1. MoTmO$_{4}$Cl (space group C2/m), electrons: r²SCAN + spin-orbit coupling peak thermoelectric power factor per relaxation time at 300 K 5.0 ×10¹⁰ W/(m K² s), peak thermoelectric power factor per relaxation time at 600 K 12 ×10¹⁰ W/(m K² s), peak thermoelectric power factor per relaxation time at 900 K 16 ×10¹⁰ W/(m K² s)
2. Sr2GaVO6 (space group Fm-3m): r²SCAN energy above the convex hull 94 meV atom⁻¹, cohesive energy 5.61 eV atom⁻¹, volumetric mass density 5.72 g/cc
3. U$_{2}$CaCs$_{2}$O$_{7}$ (space group I4/mmm): r²SCAN+U shifted to the HSE06 gap static refractive index n(0) 1.93, optical permittivity ε$_{opt}$ 3.73, real refractive index (589 nm) 1.97, long-wavelength Δn 0.077, optical anisotropy Δn (589 nm) 0.080, Abbe number V$_{d}$ 33
4. bixbyite dysprosium(III) oxide, As-for-O substitution: r²SCAN with HSE06 band edges (remark: further charges may be stable) zero-phonon energy for hole capture at a centre of charge -1 3.36 eV, E$_{rel}$ (h⁺ capture at q = -1) 0.98 eV, avg. phonon energy (h⁺ capture at q = -1) 49 meV, Huang–Rhys factor S (lower bound, hole capture, q = -1) 20.1, classical barrier for nonradiative hole capture in charge state -1 1.46 eV, emission maximum assuming radiative hole capture by a center of charge -1 2.39 eV
5. AuBaGe (space group P2$_{1}$3): r²SCAN plasma frequency 1.37 eV, √⟨v_F²⟩ 2.73 ×10⁵ m/s, bulk resistivity × electron mean free path 77.6 ×10⁻¹⁶ Ω m²
6. C$_{16}$H$_{22}$CdN$_{4}$O$_{8}$ (space group P$\bar{1}$): r²SCAN+rVV10 energy above the convex hull 173 meV atom⁻¹, cohesive energy 4.69 eV atom⁻¹, volumetric mass density 1.82 g/cc
7. (100)-oriented TaYN$_{2}$O surface (space group Pnma), 8.5 Å film: HSE06 surface ionization potential 5.86 eV
8. ZrLi$_{2}$Rb$_{2}$Se$_{4}$ (space group C2/m): r²SCAN+rVV10 absolute value of the nuclear quadrupole coupling constant of lithium 0.032 MHz, highest ν$_{NQR}$(Li) 0.016 MHz, electric field gradient (EFG) V$_{zz}$ at zirconium nuclei -4.38 ×10²¹ V/m², asymmetry parameter of the electric field gradient at Zr 0.37, absolute value of the nuclear quadrupole coupling constant of zirconium 18.7 MHz, highest ν$_{NQR}$(Zr) 5.46 MHz
9. BiSn$_{3}$Zn$_{4}$Sr$_{2}$ (space group P$\bar{4}$m2): r²SCAN plasma frequency 4.62 eV, √⟨v_F²⟩ 9.82 ×10⁵ m/s, bulk resistivity × electron mean free path 24.9 ×10⁻¹⁶ Ω m², plasma frequency along the direction where it is lowest 1.30 eV, maximum plasma frequency 5.58 eV, ρλ along the most favorable axis 17.4 ×10⁻¹⁶ Ω m²
10. LuNiO2 (space group C2/m), u: 5.9, double counting: following, bands: pbesol, kelvin: 600: PBEsol+DMFT at 600 K with U = 5.9 eV proportion of states on the magnetic ions at the poorer edge of the DMFT band gap, defined as 0 if the gap is absent or set by a broad band 80 %
11. ZnRh$_{2}$Ba (space group Pmmn): r²SCAN ⟨q$_{Bader}$⟩(Ba) 1.24 e, ⟨q$_{Bader}$⟩(Rh) -0.68 e, ⟨q$_{Bader}$⟩(Zn) 0.11 e
12. NiLaO$_{3}$ (space group R$\bar{3}$c), neutral Ni vacancy, Ni-rich: r²SCAN+U formation enthalpy 3.93 eV
13. Ga$_{4}$AgY$_{5}$ (space group P4/mmm): r²SCAN (remark: metallic, and in good metals electrons carry most of the heat) B/G 1.97, P-wave velocity V$_{P}$ 4.42 km/s, transverse wave speed c$_{T}$ 2.43 km/s, mean sound velocity v$_{m}$ 2.71 km/s, Debye temperature θ$_{D}$ 284 K, glass limit of κ$_{lat}$ 0.64 W/(m K)
14. huntite-type holmium aluminum borate, Si-for-Al substitution: r²SCAN with HSE06 band edges (remark: 4f levels left out) donor level (+1/0) above E$_{v}$ 6.31 eV, donor level (+1/0) below E$_{c}$ 1.22 eV, acceptor level (0/-1) above E$_{v}$ 6.61 eV, acceptor level (0/-1) below E$_{c}$ 0.91 eV
15. K2CdZnAs2 (space group Ibam): HSE06 calculated electronic band gap 1.08 eV
16. monoclinic potassium chromium trifluoride: r²SCAN+U Néel temperature 76 K, magnetic ordering temperature in the mean-field approximation 134 K, Curie-Weiss temperature θ$_{CW}$ 115 K [measured: Néel temperature 79.5 K (where incommensurate order sets in, from the heat capacity, on a polycrystal); KCrF3 (I4/mcm): Curie-Weiss temperature 0 K (fitted 85-350 K)]
17. TbSmBr$_{3}$ (space group C2/m): r²SCAN+rVV10 shifted to the HSE06 gap static refractive index n(0) 2.77, optical permittivity ε$_{opt}$ 7.67, real refractive index (589 nm) 2.33, long-wavelength Δn 0.273, optical anisotropy Δn (589 nm) 0.589, direct absorption onset at α = 1 μm⁻¹ 1.26 eV
18. Ge$_{3}$SeTe$_{2}$ (space group Pmmn): HSE06 maximum first-shell bond length around germanium 3.204 Å
19. In$_{4}$AgNi (space group P4/mmm): r²SCAN electron-phonon resistivity at 300 K 7.7 micro-ohm cm
20. BiAgGe$_{2}$O$_{6}$ (space group C2/c): r²SCAN electron m* at 7° relative to the c axis 0.54 m_0, m$_{n}$* at 7° to the bc-plane normal 1.8 m_0, electron effective mass along the b axis 3.0 m_0
21. Be$_{2}$ZnSe$_{3}$ (space group Cc): Boltzmann equation in r²SCAN relative coherence contribution to the lattice thermal conductivity at 300 K (BTE, r2SCAN) 0.63 %, ratio of maximum to minimum directional lattice thermal conductivity at 300 K from the Boltzmann transport equation with the r2SCAN functional 1.16, 300 K lattice thermal conductivity (LTC) in the lowest-κ direction from r2SCAN Boltzmann transport calculations 17.58 W/(m K), average relative linewidth ⟨Γ/ω⟩ at 300 K from the r2SCAN phonon Boltzmann equation 0.55 %, direction-averaged lattice contribution to the thermal conductivity at 300 K from Boltzmann transport theory at the r2SCAN level 19.31 W/(m K)
22. MnNi2InN (space group P4/mmm): r²SCAN wavelength at the reflectance minimum 440 nm, reflectivity at the bottom of the spectral dip 42 %
23. Ru$_{2}$LaSbN (space group Cmcm): r²SCAN C44 48.0 GPa, C55 75.9 GPa, C66 50.3 GPa
24. In$_{2}$Li$_{2}$SiSe$_{6}$ (space group Cc): r²SCAN+rVV10 volume 25.2 Å^3/atom [measured: volume 25.07 Å³/atom (296 K, diffraction)]